DFT results

Compound & Symmetry & Case & Functional & Remark & Result & expt. \\
\hline
monoclinic In$_{6}$S$_{7}$(001)/tetragonal BaTiO$_{3}$(210) & - & - & r2SCAN+rVV10 & - & shortest nearest-neighbour distance across the interface 2.02 Å & - \\
cubic GaSb(110)/cubic InAs(110), lattice match 2 & - & - & r2SCAN+rVV10 & - & ideal work of separation 0.80 J/m2; smallest atom-to-atom distance between the two slabs 2.49 Å; interface dipole potential step 0.03 eV & - \\
CaV$_{2}$O$_{2}$F$_{8}$ & C2/m & at 1 gigapascals & rev-vdW-DF2 & - & volume 13 Å3/atom & - \\
L12 NiPt$_{3}$ & - & - & r²SCAN & metallic, and in good metals electrons carry most of the heat & bulk/shear modulus ratio 2.67; longitudinal sound velocity v$_{L}$ 4.51 km/s; transverse elastic wave velocity v$_{t}$ 2.26 km/s; average speed of sound 2.53 km/s; T$_{D}$ 311 K; minimum phonon thermal conductivity 0.85 W/m-K & - \\
Sr2CaPBi & P4/mmm & - & LDA & - & theoretical E$_{g}$ 0.0 eV & - \\
CeMg$_{2}$Si$_{2}$ & P4/mmm & - & r²SCAN & - & ω$_{p}$ 1.50 eV; √⟨v_F²⟩ 1.85 ×10⁵ m/s; product of resistivity and mean free path 51.5 ×10⁻¹⁶ Ω m²; ħω_p,min 1.33 eV; largest principal value of ω$_{p}$ 1.58 eV; resistivity–mean free path product along the best axis 44.3 ×10⁻¹⁶ Ω m² & - \\
Mg$_{2}$CdZn$_{4}$O$_{7}$ & R3m & -4.5% axial strain in the [0001] direction & r²SCAN & - & unit-cell edge length a 3.307 Å; c lattice constant 54.13 Å; ρ$_{calc}$ 5.195 g/cm3; average nearest-neighbor distance ⟨d$_{NN}$⟩ 1.962 Å; min. O–1NN distance 1.933 Å; longest O bond length in the first coordination shell 2.193 Å & - \\
Tm$_{6}$UO$_{12}$ & R$\bar{3}$ & Zr incorporated on the Tm sublattice & r2SCAN with HSE06 band edges & further charges may be stable; Its formation energy is below zero at every Fermi level, so either the crystal takes up this defect in bulk, or a competing phase that would limit it isn't listed; 4f levels left out & (+/0) charge transition level above the VBM 2.68 eV; (+/0) charge transition level below the CBM 1.04 eV & - \\
FeCoSi & Pnma & (201) surface & r²SCAN & perhaps lowered by a distortion & surface energy γ 1.9 J/m2 & - \\
SbS$_{2}$ & C2/m & mobile electrons & r2SCAN + SOC & The undoped crystal's own electrons and holes change the coefficient by 10 μV/K or more up to 10¹⁸ per cm³ at 900 K, and the second set's often at heavier doping and lower temperature too. Those values hang on the gap, and on giving electrons and holes the same relaxation time. r2SCAN usually makes a gap too narrow. HSE06 gives these bands a gap of 1.34 eV & (PF/τ)_max (300 K) 12 ×10¹⁰ W/(m K² s); (PF/τ)_max (600 K) 35 ×10¹⁰ W/(m K² s); (PF/τ)_max (900 K) 59 ×10¹⁰ W/(m K² s) & - \\
CaPt$_{3}$Si$_{2}$ & P6/mmm & - & LDA & - & average DOS within approximately ±0.2 eV of the Fermi level 0.509 states/eV per atom & - \\
C$_{6}$H$_{4}$ClN$_{3}$ & P$\bar{1}$ & - & r2SCAN+D3(BJ) & - & unit-cell edge length a 6.329 Å; b lattice parameter 7.025 Å; c lattice constant 7.921 Å; ρ$_{calc}$ 1.750 g/cm3; average nearest-neighbor distance ⟨d$_{NN}$⟩ 1.219 Å; min. N–1NN distance 1.315 Å & a = 6.376, b = 7.08, c = 7.992 Å (single crystal, 100 K, single-crystal diffraction, on the paper's own axes) \\
Na$_{2}$Au$_{2}$Zn & Immm & - & r²SCAN & - & Fermi-level DOS including spin-orbit effects 0.29 per eV per atom & - \\
V$_{2}$Co$_{3}$Ru & Cmmm & - & r²SCAN & - & elastic tensor component C$_{11}$ 279 GPa; elastic tensor component C$_{12}$ 148 GPa; elastic tensor component C$_{13}$ 175 GPa; elastic tensor component C$_{22}$ 294 GPa; elastic tensor component C$_{23}$ 168 GPa; elastic tensor component C$_{33}$ 334 GPa & - \\
CaNb$_{2}$Rh$_{3}$ & P4/mmm & - & r²SCAN & - & shear modulus 21.4 GPa; Young's modulus (Y) 60.1 GPa; Poisson's ratio 0.40; ρ$_{calc}$ 8.42 g/cm3; bulk modulus B 92.5 GPa; universal anisotropy index (5G_V/G$_{R}$ + K$_{V}$/K$_{R}$ − 6) 7.3 & - \\
SrLaMgRuO6 & Pc & - & r2SCAN shifted to the HSE06 gap & - & refractive index extrapolated to infinite wavelength 2.27; ε$_{∞}$ 5.14; index of refraction n for 589 nm light 2.42; double refraction at long wavelengths 0.020; optical birefringence at 589 nm 0.035; Abbe number 7.6 & - \\
BiI3 on MoS2 & - & - & HSE06 with r2SCAN's spin-orbit shift & - & theoretical band gap of MoS$_{2}$ 2.07 eV; theoretical band gap of BiI$_{3}$ 2.16 eV & - \\
K$_{2}$SrGeCl$_{6}$ & R3 & - & PBEsol & - & elastic constant C$_{33}$ 26.04 GPa; elastic constant C$_{44}$ 11.22 GPa; Hill-averaged Poisson ratio 0.347; polycrystalline P-wave velocity 3.797 km/s; polycrystalline transverse sound velocity 1.837 km/s; Debye temperature from elastic wave velocities 198.2 K & - \\
Mo$_{3}$O$_{5}$ & C2/m & - & r2SCAN+U & - & volume 13 Å3/atom & - \\
CsH$_{2}$Br$_{3}$ & C2/c & - & r2SCAN+rVV10 shifted to the HSE06 gap & - & refractive index at 589 nm approximately along c* 1.66; refractive index along the b axis at 589 nm 1.84; refractive index n at 6° from [100] (λ = 589 nm) 1.90 & - \\
NiWO(PO$_{4}$)$_{2}$ & Pnma & - & r2SCAN+U & - & energy above hull (E$_{hull}$) 59 meV/atom; ρ$_{calc}$ 4.32 g/cm3 & - \\
PtVGeSi & P4mm & - & LDA & - & E$_{form}$ -0.3 eV atom⁻¹ & - \\
LiMgGaO$_{3}$ & Imm2 & - & PBEsol & without LO-TO splitting & maximum zone-center phonon frequency (no LO-TO splitting) 571 1/cm & - \\
PdPtS$_{2}$ & Pmna & - & r²SCAN & - & r.m.s. amplitude of vibration of sulfur parallel to the a axis at 298 K 0.068 Å; rms displacement u$_{rms}$ of S along [010] at T = 298 K 0.083 Å; rms thermal displacement of S atoms parallel to c at 298 K 0.083 Å & - \\
Hf2ZrFe4As4 & Pm & - & r²SCAN & - & net magnetic moment μ 0.0 μB/atom & - \\
Cu$_{6}$SnGe & P$\bar{6}$m2 & - & r²SCAN & - & interband contribution to ε$_{2}$ at 0.5 eV 88; interband contribution to ε$_{2}$ at 0.75 eV 40; interband contribution to ε$_{2}$ at 1 eV 16; interband contribution to ε$_{2}$ at 1.25 eV 8.7; interband contribution to ε$_{2}$ at 1.5 eV 13; interband contribution to ε$_{2}$ at 2 eV 26 & - \\
Ca$_{4}$O$_{3}$(OH)$_{2}$ & P$\bar{3}$m1 & - & r2SCAN+rVV10 & - & principal EFG component V$_{zz}$ at the H site 4.43 ×10²¹ V/m²; asymmetry parameter of the electric field gradient at H 0.00; magnitude of e²qQ/h at the H site 0.306 MHz; highest-frequency H NQR line 0.230 MHz & - \\
Hf$_{2}$FeSi$_{2}$ & C2/m & neutral Hf-site vacancy (10-fold site), 30-atom host supercell & r²SCAN & - & average DOS within approximately ±0.4 eV of the Fermi level 0.552 states/eV per atom & - \\
Li$_{2}$B$_{4}$O$_{7}$ & I4$_{1}$cd & - & PBE0 & - & static ε$_{r}$ 5 & static permittivity 9.5 (single crystal, (110)-cut <001>-propagation SAW substrate) \\
Ag$_{2}$GaAlSe$_{4}$ & I$\bar{4}$ & Mg incorporated on the Al sublattice, at the chemical potential limit most favorable to the defect & r2SCAN+rVV10 with HSE06 band edges & further charges may be stable & formation energy at the VBM for charge state +1 1.41 eV; formation energy at the VBM for charge state -1 1.25 eV & - \\
Na2Ni2ZrS4 & P-1 & - & r²SCAN & - & nearest-neighbour bond length d(Ni–S) 2.25 Å; nearest-neighbour bond length d(Zr–S) 2.57 Å; nearest-neighbour bond length d(Na–S) 2.88 Å & - \\
Zr$_{3}$TaTe$_{8}$ & R$\bar{3}$m & - & r2SCAN+rVV10 & - & E$_{F}$-referenced center of mass of the occupied Te 5p partial DOS -2.86 eV & - \\